{"compound": "niobium monotelluride (NbTe)", "space_group": "P-6m2", "method": "GGA-PBEsol", "lowest optical phonon frequency at Γ (imaginary shown as negative) [cm⁻¹]": 230.8}
{"compound": "Na6Cd2O2(O2)3", "space_group": "R3m", "system": "(10-11) surface", "method": "r²SCAN+rVV10", "remark": "may be polar", "γ_surf [J/m²]": 0.81}
{"compound": "C7H7N2NdO8", "space_group": "P-1", "method": "r²SCAN+rVV10", "electron effective mass m* [m_0]": 6.10}
{"compound": "NaCs2P7", "space_group": "P2_1/c", "method": "r²SCAN+rVV10", "calculated bandgap [eV]": 2.38}
{"compound": "La3BiO3", "space_group": "C2/m", "system": "at 300 K", "method": "r2SCAN meta-GGA", "lattice thermal conductivity κ_L [W/(m·K)]": 2.2, "isotopically pure lattice thermal conductivity [W/(m·K)]": 2.2, "phonon thermal conductivity for a grain size of 100 nm [W/(m·K)]": 1.6, "lattice thermal diffusivity α_L [mm²/s]": 1.3, "constant-volume volumetric heat capacity ρc_v [MJ/(m³ K)]": 1.67, "heat-capacity-weighted relative anharmonic linewidth (% of phonon frequency)": 3.5}
{"compound": "AlInCu2Rh2Hf2", "space_group": "P-4m2", "method": "r2SCAN meta-GGA", "In 5s PDOS per atom integrated over occupied states": 1.1, "occupied In 5s band centre relative to E_F [eV]": -6.73, "In 5p PDOS per atom integrated over occupied states": 2.6, "occupied In 5p band centre relative to E_F [eV]": -3.28, "Al 3p PDOS per atom integrated over occupied states": 2.5, "occupied Al 3p band centre relative to E_F [eV]": -3.32}
{"compound": "ZnNiCo2C", "space_group": "P4/mmm", "method": "r²SCAN with spin–orbit coupling", "local orbital moment on Co for spin quantisation along the a axis [μB]": 0.053}
{"compound": "InAsS4", "space_group": "I-4", "system": "S antisite on the As site", "method": "r²SCAN+rVV10 with HSE06 band edges", "unpaired electron number in the q = +1 state": 0.00, "unpaired electron number in the q = 0 state": 1, "unpaired electron number in the q = -1 state": 0.00}
{"compound": "2H-MoS2", "space_group": "P63/mmc", "system": "Nb on Mo's site next to Se on S's site", "method": "HSE06 hybrid DFT", "total magnetization for charge state q = -1 [μB]": 0}
{"compound": "clinoatacamite (copper oxychloride)", "method": "r2SCAN meta-GGA", "total magnetic moment per atom [μB/atom]": 0.00}
{"compound": "InYS2", "space_group": "R-3m", "method": "PET-MAD-S 1.6 (machine-learned potential)", "polycrystalline shear modulus in the Voigt-Reuss-Hill approximation [GPa]": 27.35, "modulus of elasticity (Hill average) [GPa]": 69.41, "elastic tensor component C11 [GPa]": 91.28, "elastic tensor component C12 [GPa]": 25.98, "elastic tensor component C13 [GPa]": 31.47, "elastic tensor component C33 [GPa]": 89.68}
{"compound": "CuAu-ordered copper indium sulfide", "system": "+0.5% equibiaxial strain in (001)", "method": "r2SCAN meta-GGA", "calculated direct band gap [eV]": 0.310, "measured": "unstrained CuInS2 (I-42d): band gap 1.5 eV (optical absorption and thermoreflectance)"}
{"compound": "CrGeSbO6", "space_group": "P4_2nm", "method": "HSE06 hybrid DFT", "maximum absolute local magnetic moment on Cr (atomic-sphere integration) [μB]": 2.45}
{"compound": "GaRuMg", "space_group": "Pmmm", "method": "r2SCAN meta-GGA", "average Bader charge of Mg [e]": 1.50, "average Bader charge of Ru [e]": -1.58, "average Bader charge of Ga [e]": 0.08}
{"compound": "Au3FeF7", "space_group": "Cmmm", "method": "GGA-PBEsol", "DOS within ~0.4 eV of E_F [states/eV per atom]": 0.438, "spin polarization near the Fermi level [%]": -22.81, "highest spin moment of any atom [μB]": 4.093}
{"compound": "ferrous pyrophosphate (Fe2P2O7)", "space_group": "P2_1/c", "method": "HSE06 hybrid DFT", "calculated E_g^dir [eV]": 4.04}
{"compound": "Zn2YBaGe2", "space_group": "P6_3/mmc", "method": "r2SCAN meta-GGA", "EFG V_zz (Zn) [×10²¹ V/m²]": 5.79, "zinc electric field gradient (EFG) asymmetry parameter": 0.00, "Zn quadrupolar coupling magnitude [MHz]": 17.1, "maximum zinc nuclear quadrupole resonance (NQR) frequency [MHz]": 5.12, "EFG V_zz (Ge) [×10²¹ V/m²]": -1.53, "germanium electric field gradient (EFG) asymmetry parameter": 0.00}
{"compound": "AlB2-type manganese diboride", "space_group": "P6/mmm", "method": "HSEsol", "a [Å]": 3.012, "cell parameter along the c axis [Å]": 3.066, "measured": "a = 3.006, c = 3.038 Å (powder, 300 K, X-ray diffraction)"}
{"compound": "Ir2Te3Se3", "space_group": "R-3", "method": "r²SCAN+rVV10", "ρ_calc [g/cm^3]": 8.53, "E_compound − E_competing phases [meV/atom]": 273, "cohesive energy [eV per atom]": 3.86, "total DOS at the Fermi energy [per eV per atom]": 0.56}
{"compound": "Zr4MgSc5", "space_group": "P4/mmm", "method": "r2SCAN meta-GGA", "calculated bandgap [eV]": 0.00}
{"compound": "SnCd31Se24S8", "space_group": "Cm", "method": "HSEsol", "total magnetic moment per atom [μB/atom]": 0.00}
{"compound": "zircon-type hafnium silicate", "system": "defect pair of H at an interstitial site and N on the O site", "method": "PBE0", "remark": "N_O–H_i(+6) may not be converged; the host may rearrange around N_O–H_i(+6); N_O(+5) may not be converged; the host may rearrange around N_O(+5)", "binding energy E_b (N_{O}[5+] + H_{i}[+] → (N_{O}-H_{i})[6+], energy cost of separating the pair) [eV]": -1.07}
{"compound": "scandium(III) telluride (Sc2Te3)", "space_group": "C2/c", "method": "r²SCAN+rVV10", "B_0 [GPa]": 44}
{"compound": "Hf2Se3", "space_group": "C2/m", "method": "r2SCAN meta-GGA", "width of the hyperbolic frequency range [eV]": 0.06, "mean imaginary dielectric constant ε₂ due to interband transitions at wavelengths of 800 to 2500 nm": 14}
{"compound": "Al4Ir2Co", "space_group": "R-3m", "method": "r2SCAN meta-GGA", "B_0 [GPa]": 171}
{"compound": "Pb2B2O5", "space_group": "P1", "system": "C on the O site, Wyckoff position 1a (0.9, 0.43, 0.41)", "method": "r²SCAN with HSE06 band edges", "remark": "further charges may be stable", "(4+/3+) transition level above the valence band [eV]": 1.60, "(4+/3+) transition level below the conduction band [eV]": 2.17, "(3+/+) transition level above the valence band [eV]": 2.10, "(3+/+) transition level below the conduction band [eV]": 1.66, "(+/0) donor level above the valence band [eV]": 2.26, "donor ionization energy (+/0) [eV]": 1.51}
{"compound": "BiLaSe3", "space_group": "P2_1/m", "method": "r²SCAN+rVV10 shifted to the HSE06 gap", "n(0)": 3.33, "electronic dielectric constant": 11.1, "optical constant n at 589 nm": 4.19, "optical birefringence (λ → ∞)": 0.133, "Δn(589 nm)": 0.629, "threshold energy for direct absorption of 1 per micrometer [eV]": 1.60}
{"compound": "barium molybdate (BaMoO4)", "space_group": "Cmcm", "method": "DFT-LDA", "E_f [eV per atom]": -2.82, "measured": "BaMoO4 (I41/a): formation enthalpy -1507.5 kJ/mol (298 K)"}
{"compound": "HgAgRbTe2", "space_group": "I-4m2", "method": "PET-OMAD-S (machine-learned potential)", "E_f [eV per atom]": -0.41}
{"compound": "AgNiIn2", "space_group": "P-6m2", "method": "optB86b-vdW", "remark": "doubtful: it includes the strain energy of another functional's geometry", "E_f [eV per atom]": 0.06}
{"compound": "CoMn2", "space_group": "I4/mmm", "method": "r2SCAN meta-GGA", "solar absorptance α_s (opaque) [%]": 43, "fraction of daylight transmitted by a 10-nm-thick film [%]": 18, "width of the hyperbolic frequency range [eV]": 0.00, "mean imaginary dielectric constant ε₂ due to interband transitions at wavelengths of 800 to 2500 nm": 40}
{"compound": "ZnRh2YSr", "space_group": "Imm2", "method": "r2SCAN meta-GGA", "d_NN(Rh–Zn) [Å]": 2.56, "d_NN(Sr–Rh) [Å]": 2.96, "d_NN(Y–Rh) [Å]": 2.99}